ordered Al₀.₅Ga₁.₅Se₃ (Cm) by r²SCAN+SOC → energy relative to the composition-weighted average of Ga₂Se₃ and Al₂Se₃ in their I41md forms 1.497 meV per atom
La₂CoZnIn (P4/mmm) by DFT-r2SCAN → principal component of the electric field gradient at the indium site -15.9 ×10²¹ V/m², indium electric field gradient (EFG) asymmetry parameter 0.00, magnitude of e²qQ/h at the In site 297 MHz, highest NQR transition frequency for In 49.5 MHz
GeO₂ (P2₁/c) by DFT-HSE06 → average volume per atom 9.1 Å³/atom [experimental value: GeO2 (P42/mnm): volume = 9.20 Å³/atom (diffraction)]
monoclinic ZrO₂, Ge(Zr)–V(Zr) center by DFT-HSE06 (remark: Ge_Zr–v_Zr(-6) may not be converged; shallow levels aren't counted) → minimum stable charge -6 e
CaMnNiP₂ (I4̄m2) by DFT-r2SCAN → total magnetic moment per atom 0.68 μB per atom
Sc3Ga5TaO14 (P321) by DFT-r2SCAN → total magnetic moment per atom 0.00 μB per atom
CaLa₂Y₃Te₆ (C2/m) by r²SCAN+rVV10 → shortest Y–Te distance 3.02 Å, shortest Ca–Te distance 3.12 Å, shortest La–Te distance 3.18 Å
Y₃RhCu₂ (P4/mmm) by DFT-r2SCAN → ε2^inter(3 eV) 7.8, ε2^inter(5 eV) 9.6
Sr₂O(CN₂) (R3̄m), point defect Hᵢ, under the most favorable growth conditions for the defect by r²SCAN with HSE06 band edges → formation energy at the VBM for charge state +1 -1.07 eV, formation energy at the VBM for charge state 0 2.82 eV, formation energy at the VBM for charge state -1 4.72 eV
CO (Pnma), (011) surface by r²SCAN+rVV10 → specific surface energy 0.05 J/m²
Cu₂MnSnO₄ (C2/m), start: HSE06 by G₀W₀@HSE06 → bandgap from single-shot GW on top of HSE06 2.40 eV, G0W0/HSE06 lowest spin-allowed direct bandgap 2.62 eV, exchange splitting of the conduction band minimum from G0W0 on top of HSE06 0.00 eV, VBM exchange splitting ΔEex (G₀W₀/HSE06) 0.00 eV
V2CTe (P63/mmc) by DFT-r2SCAN → K0 151 GPa
trigonal lanthanum oxide (0001) grown on cubic boron arsenide (111)B by r²SCAN+rVV10 → work of separation 1.25 J/m², shortest film–substrate distance 1.35 Å, interface dipole Δ -1.84 eV
BeCu₂GeS₄ (I4̄), -0.5% equibiaxial strain in (001) by DFT-PBEsol → average volume per atom 16.9 Å³/atom
R-3m Bi3Se4(0001) on Cmcm Hf3AlN(001) by r²SCAN+rVV10 → work of separation 2.63 J/m², shortest film–substrate distance 2.56 Å, CPD 1.00 eV
DyCuSn (P63/mmc) by DFT-r2SCAN → average volume per atom 21.6 Å³/atom
CsRb₂WCl₈ (P1̄) by r²SCAN+U+rVV10 shifted to the HSE06 gap → refractive index n for 589 nm light polarised at 49° to the c axis 1.92, refractive index n for 589 nm light polarised at 52° to the c axis 2.00, refractive index at 589 nm in a direction 41° from the a axis 2.04
Ni3B on O-terminated diamond(111) by r²SCAN with HSE06 band edges (remark: this method failed its lab check) → Ec − EF at the interface 3.10 eV, EF − Ev at the interface 2.20 eV
Rb₂AmCl₅ (Pnma) by r²SCAN+rVV10 → principal component of the electric field gradient at the rubidium site 2.16 ×10²¹ V/m², rubidium electric field gradient (EFG) asymmetry parameter 0.93, magnitude of e²qQ/h at the Rb site 6.96 MHz, highest NQR transition frequency for Rb 3.95 MHz
MgIn contact to silicon(110) by DFT-r2SCAN → interfacial energy per unit area (γ_int) 0.72 J/m²
HgFeRh4Al2 (P4/mmm) by N12 → total magnetic moment per atom 0.54 μB per atom
BaV₂F₆ (P3̄1m) by DFT-HSE06 → theoretical Eg (direct) 3.47 eV
LiScTeS₄ (Imma) by DFT-HSE06 → theoretical Eg (direct) 1.92 eV, bandgap calculated with spin–orbit coupling (SOC) 1.18 eV, theoretical SOC-corrected minimum direct gap 1.77 eV
FrRbVS₃ (C2/m) by r²SCAN+rVV10 shifted to the HSE06 gap → long-wavelength refractive index 2.10, ε∞ 4.41, refractive index n (λ = 589 nm) 2.28, Δn(λ → ∞) 0.293, optical anisotropy Δn (589 nm) 0.483, optical absorption edge at 1 μm⁻¹ (direct transitions only) 2.16 eV